Computed values

1. hexagonal KCdCO$_3$F (space group P$\bar{6}$c2, no. 188): r2SCAN meta-GGA calculated least direct gap 3.70 eV; vs experiment: KCdCO3F (P-6m2): optical gap 5.46 eV (powder, UV-vis diffuse reflectance)
2. monoclinic FeVP$_2$O$_8$ (space group P2$_1$/m, no. 11): r²SCAN+U calculated least direct gap 1.15 eV
3. monoclinic Sr$_7$Ra$_6$H$_{26}$ (space group C2/m, no. 12): HSE06 hybrid DFT calculated least direct gap 2.94 eV
4. triclinic C$_{23}$H$_{32}$O$_6$ (space group P1, no. 1): HSE06 hybrid DFT calculated least direct gap 4.80 eV, calculated band gap with spin-orbit coupling 4.77 eV
5. trigonal W$_2$CrO$_6$ (space group P3, no. 143): HSE06 hybrid DFT calculated least direct gap 0.57 eV
6. rhombohedral lutetium(III) iodide (LuI$_3$) (space group R$\bar{3}$, no. 148): r²SCAN+rVV10 calculated least direct gap 3.53 eV, calculated band gap with spin-orbit coupling 2.95 eV; vs experiment: band gap 4.2 eV
7. tetragonal Nb$_2$AlO$_6$ (space group P4$_2$/mnm, no. 136): DFT (PBEsol) calculated least direct gap 0.28 eV, calculated band gap with spin-orbit coupling 0.26 eV
8. hexagonal Mg$_3$LaAs$_3$ (space group P6$_3$/mmc, no. 194): GW (G0W0 from r²SCAN) calculated least direct gap 2.12 eV, quasiparticle weight at valence top 0.76, quasiparticle weight at conduction bottom 0.78, calculated band gap with spin-orbit coupling 1.37 eV, calculated least direct gap with spin-orbit coupling 2.09 eV
9. tetragonal ZnTl$_2$GeTe$_4$ (space group I$\bar{4}$2m, no. 121): HSE06 hybrid DFT calculated least direct gap 0.72 eV, calculated band gap with spin-orbit coupling 0.56 eV
10. trigonal ZrSrTeO$_6$ (space group P312, no. 149): HSE06 hybrid DFT calculated least direct gap 4.63 eV, calculated band gap with spin-orbit coupling 4.55 eV
11. orthorhombic HfLi$_2$Se$_2$S (space group Immm, no. 71): HSE06 hybrid DFT calculated least direct gap 1.97 eV, calculated band gap with spin-orbit coupling 1.50 eV, calculated least direct gap with spin-orbit coupling 1.95 eV
12. HoPSe4 (space group P-1): HSE06 hybrid DFT (remark: 4f levels left out) calculated least direct gap 2.04 eV
13. tetragonal Au$_2$SrF$_8$ (space group I$\bar{4}$, no. 82): HSE06 hybrid DFT calculated least direct gap 4.72 eV
14. monoclinic EuGeBr$_4$ (space group C2, no. 5): HSE06 hybrid DFT calculated least direct gap 2.51 eV
15. Fr2NaTbI6 (space group Fm-3m): HSE06 hybrid DFT (remark: 4f levels left out) calculated least direct gap 4.19 eV, calculated band gap with spin-orbit coupling 3.94 eV, calculated least direct gap with spin-orbit coupling 3.94 eV
16. monoclinic BaP$_3$ (space group C2/m, no. 12): HSE06 hybrid DFT calculated least direct gap 1.29 eV
17. CdSeO4·H2O (space group P21/c): HSE06 hybrid DFT calculated least direct gap 4.67 eV, calculated band gap with spin-orbit coupling 4.67 eV
18. monoclinic copper(II) tantalate (CuTa$_2$O$_6$) (space group C2/m, no. 12): r²SCAN+U calculated least direct gap 2.01 eV, calculated band gap with spin-orbit coupling 1.88 eV; vs experiment: CuTa2O6 (phase not stated): band gap 2.4 eV (approximate)
19. monoclinic Pu$_2$NBr$_3$ (space group C2/m, no. 12): HSE06 hybrid DFT calculated least direct gap 1.77 eV
20. pyrite-type osmium ditelluride: HSE06, corrected for spin-orbit coupling calculated least direct gap 0.44 eV
21. CdFe2Br8 (space group C2/m): HSE06 hybrid DFT calculated least direct gap 2.78 eV
22. trigonal Bi$_4$PbTe$_7$ (space group P$\bar{3}$m1, no. 164): r²SCAN+rVV10 calculated least direct gap 0.71 eV, calculated band gap with spin-orbit coupling 0.06 eV; vs experiment: band gap 0.2 eV
23. orthorhombic Ga$_2$YLaO$_6$ (space group Pmc2$_1$, no. 26): HSE06 hybrid DFT calculated least direct gap 5.63 eV, calculated band gap with spin-orbit coupling 5.43 eV
24. orthorhombic Ga$_2$SiO$_5$ (space group Pnnm, no. 58): HSE06 hybrid DFT calculated least direct gap 5.40 eV
25. orthorhombic ordered InSe$_{0.75}$S$_{0.25}$ (space group Pmn2$_1$, no. 31): HSE06 hybrid DFT calculated least direct gap 1.48 eV, calculated band gap with spin-orbit coupling 1.37 eV
26. orthorhombic AgSeH (space group Ama2, no. 40): r2SCAN meta-GGA calculated least direct gap 0.72 eV
27. double half-Heusler InNi$_2$Ti$_2$Sb: r2SCAN meta-GGA calculated least direct gap 0.53 eV, calculated band gap with spin-orbit coupling 0.53 eV
28. hexagonal Ga$_3$SmK$_3$B$_{12}$S$_{12}$I (space group P6$_3$22, no. 182), on the r2SCAN structure: G0W0 from r²SCAN (remark: 4f levels left out) calculated least direct gap 4.27 eV; vs experiment: optical gap 2.35 eV (diffuse reflectance)
29. monoclinic Ga$_2$SrBr$_8$ (space group C2/m, no. 12): HSE06 hybrid DFT calculated least direct gap 4.30 eV, calculated band gap with spin-orbit coupling 4.17 eV, calculated least direct gap with spin-orbit coupling 4.17 eV
30. ReBr2Cl2 (space group C2/m): HSE06 hybrid DFT calculated least direct gap 2.30 eV
31. orthorhombic CoP$_3$O$_9$ (space group P2$_1$2$_1$2$_1$, no. 19): r²SCAN+U calculated least direct gap 1.87 eV
32. triclinic ordered Hf$_{0.75}$Zr$_{0.25}$O$_2$ (space group P$\bar{1}$, no. 2): GW (G0W0 from r²SCAN) calculated least direct gap 6.04 eV, quasiparticle weight at valence top 0.77, quasiparticle weight at conduction bottom 0.82, calculated band gap with spin-orbit coupling 5.97 eV, calculated least direct gap with spin-orbit coupling 6.04 eV